Simulation summary

Q: What does r2SCAN meta-GGA give for VMnFe2 (#216)?
A: The free-carrier plasma frequency is 4.35 eV, the root-mean-square Fermi velocity is 3.67 ×10⁵ m/s, the ρ0λ product is 11.1 ×10⁻¹⁶ Ω m² and the transport spin polarization Pt is -15 %.

Task: estimate the r2SCAN meta-GGA result for YMgZn17 (R3m) (remark: metallic, and in good metals electrons carry most of the heat).
Answer: bulk-to-shear modulus ratio 1.87, longitudinal elastic wave velocity (vl) 4.61 km s⁻¹, vt 2.57 km s⁻¹, mean acoustic wave velocity 2.87 km s⁻¹, θD 343 K and κ_min 0.88 W/mK

Q: What does r2SCAN meta-GGA give for La3Rh3Te4 (#220)?
A: The D(EF) with spin-orbit interaction is 1.33 per eV per atom.

Task: estimate the r2SCAN meta-GGA result for Cu6AlSi (P4/mmm).
Answer: maximum ρλ over the transport axes 10.0 ×10⁻¹⁶ Ω m²

Q: What does HSE06 hybrid DFT give for Sr2NBr (#166)?
A: The high-frequency dielectric constant is 4.35, the real part of the refractive index is 2.09, the Δn is 0.037, the below-gap reflectance is 0.124 and the αe is 12.4 Å³ per formula unit.

Q: What does PET-OMAD-S (machine-learned potential) give for Nb3GaC2 (P63/mmc)?
A: The minimum optical phonon frequency ω_min at the Γ point (imaginary modes negative) is 63.00 cm⁻¹.

Task: estimate the r²SCAN with HSE06 band edges result for a vacancy on the O sublattice in BaTiO3 (#38) (site 4e at 0.5 0.24 0.27, in the growth that favours it most) (remark: further charges may be stable; By its imaginary polar vibration the perfect crystal would distort at 0 K, and these numbers are for the undistorted form).
Answer: defect formation energy at the valence band maximum (q = +2) -6.38 eV and defect formation energy at the valence band maximum (q = +1) -2.84 eV

Q: What does rev-vdW-DF2 give for YSI (Pmmn)?
A: The minimum optical phonon frequency ω_min at the Γ point (imaginary modes negative) is 38.26 cm⁻¹.

Task: estimate the HSE06+SOC result for MgSb2Te4 (#166).
Answer: ratio of electrical conductivity to relaxation time at 300 K without doping 6.3e-05 ×10¹⁸ per Ω m s, ratio of electrical conductivity to relaxation time at 600 K without doping 0.021 ×10¹⁸ per Ω m s and ratio of electrical conductivity to relaxation time at 900 K without doping 0.22 ×10¹⁸ per Ω m s

Task: estimate the r2SCAN meta-GGA result for La2YC2 (#164).
Answer: ρ 5.44 g/cm³, energy above the convex hull of competing phases -13 meV/atom, cohesive energy of the solid 5.77 eV per atom and total DOS at the Fermi energy 0.35 per eV per atom

Task: estimate the r2SCAN meta-GGA result for AgCdInF6 (#102).
Answer: shortest In–F bond length 2.08 Å, shortest Cd–F bond length 2.21 Å and shortest Ag–F bond length 2.36 Å

Task: estimate the r2SCAN meta-GGA result for Mg2HfCo9 (#166).
Answer: per-atom electron population of the occupied Hf(5d) states 3.2, EF-referenced center of mass of the occupied Hf 5d partial DOS -2.84 eV, per-atom electron population of the occupied Co(3d) states 7.8 and EF-referenced center of mass of the occupied Co 3d partial DOS -2.78 eV

Q: What does r2SCAN meta-GGA give for K2Sc2P2O (#139)?
A: The per-atom electron population of the occupied K(3p) states is 6.0, the band center ε_3p − E_VBM of occupied K states is -14.42 eV, the per-atom electron population of the occupied Sc(3d) states is 1.6, the band center ε_3d − E_VBM of occupied Sc states is -2.91 eV, the per-atom electron population of the occupied P(3p) states is 4.4 and the band center ε_3p − E_VBM of occupied P states is -1.61 eV.

Task: estimate the r2SCAN meta-GGA result for Pt2NbGa (#194).
Answer: electric field gradient Vzz at Nb -11.1 ×10²¹ V/m², Nb-site field-gradient asymmetry parameter 0.00, magnitude of the Nb quadrupole coupling constant 85.8 MHz, highest Nb NQR frequency 14.3 MHz, electric field gradient Vzz at Ga 11.8 ×10²¹ V/m² and Ga-site field-gradient asymmetry parameter 0.00

Task: estimate the r²SCAN+U and HSE06 result for melilite-type Ba2MnSi2O7.
Answer: static relative permittivity 8.4

Q: What does r2SCAN meta-GGA give for ScMo5 (Cmmm)?
A: The per-atom electron population of the occupied Sc(3d) states is 1.9, the EF-referenced center of mass of the occupied Sc 3d partial DOS is -1.84 eV, the per-atom electron population of the occupied Mo(4d) states is 5.2 and the EF-referenced center of mass of the occupied Mo 4d partial DOS is -2.29 eV.

Task: estimate the r2SCAN meta-GGA result for Co2Ni5Rh (#55).
Answer: saturation magnetization 1.13 T and spin polarization ratio at the Fermi level -68 %

Task: estimate the r2SCAN meta-GGA result for MoMnIr6 (P4/mmm).
Answer: density of states at the Fermi level 0.60 per eV per atom

Q: What does r2SCAN meta-GGA give for Ag2HfS3 (#64)?
A: The ⟨q_Bader⟩(Ag) is 0.45 e, the ⟨q_Bader⟩(Hf) is 2.25 e and the ⟨q_Bader⟩(S) is -1.05 e.

Q: What does r2SCAN meta-GGA give for the (001) surface of TaRhCu (Cmcm)?
A: The surface energy σ is 2.16 J/m2.

Q: What does r2SCAN meta-GGA give for a Ge-for-Al substitution (site 1 of 3) in GaAl5N5P (#146) (1 in 10)?
A: The net spin magnetization integrated over the cell is 0.983 Bohr magnetons and the highest spin moment of any atom is 0.214 Bohr magnetons.

Q: What does r2SCAN meta-GGA give for LuNiSi2 (#63) (remark: metallic, and in good metals electrons carry most of the heat)?
A: The carrier thermal conductivity at 300 K according to the Wiedemann–Franz law is 42 W/mK, the bulk-to-shear modulus ratio is 2.01, the longitudinal elastic wave velocity (vl) is 5.42 km s⁻¹, the vt is 2.97 km s⁻¹, the mean acoustic wave velocity is 3.31 km s⁻¹, the θD is 396 K and the κ_min is 1.0 W/mK.

Q: What does r²SCAN+U and HSE06 give for CaCr2(PO4)2 (P-1)?
A: The static relative permittivity is 8.9.

Q: What does r²SCAN+rVV10 give for Mg5CrAs4 (#11)?
A: The ρ is 3.54 g/cm³, the energy above the convex hull of competing phases is 171 meV/atom, the cohesive energy of the solid is 3.04 eV per atom and the total DOS at the Fermi energy is 0.14 per eV per atom.

Task: estimate the r²SCAN+rVV10 result for Au8Sn (#139).
Answer: E_f 0.00 eV per atom

Task: estimate the vdW-DF-C09 result for the (110) surface of YTaN2O (Pmc21) (9.0 Å film) (remark: doubtful: it includes the strain energy of another functional's geometry).
Answer: surface energy σ 2.34 J/m2

Task: estimate the r²SCAN+SOC result for electrons as charge carriers in GaGeSe (#166) (remark: The undoped crystal's own electrons and holes change the coefficient by 10 μV/K or more up to 10¹⁸ per cm³ at 900 K, and the second set's often at heavier doping and lower temperature too. Those values hang on the gap, and on giving electrons and holes the same relaxation time. r2SCAN usually makes a gap too narrow. HSE06 gives these bands a gap of 0.98 eV).
Answer: (S²σ/τ)_max at T = 300 K 11 ×10¹⁰ W/(m K² s), (S²σ/τ)_max at T = 600 K 30 ×10¹⁰ W/(m K² s) and (S²σ/τ)_max at T = 900 K 50 ×10¹⁰ W/(m K² s)

Task: estimate the r²SCAN+rVV10 with HSE06 band edges result for Fm-3m HfO2(110) on I-4 ZnGa2S4(100).
Answer: band offset VBM(film) − VBM(substrate) 0.776 eV and band offset CBM(film) − CBM(substrate) 2.64 eV

Task: estimate the r²SCAN+U result for BiNiO3 (#11).
Answer: computed min. direct gap 0.83 eV and computed band gap in the presence of spin-orbit coupling 0.81 eV
In the lab, BiNiO3 (triclinic distorted perovskite, P-1) shows a band gap of 1.1 eV (powder, soft X-ray emission and absorption).

Task: estimate the r2SCAN meta-GGA result for a neutral V vacancy in IrVO5 (C2/c) (V-rich).
Answer: unrelaxed formation energy E_f 13.21 eV

Q: What does SCAN+rVV10 give for NiGa2Se4 (P-42m)?
A: The average volume per atom is 23.2 Å³ per atom.

Q: What does r2SCAN meta-GGA give for YNi5Zn7 (#44)?
A: The bulk modulus K is 132 GPa.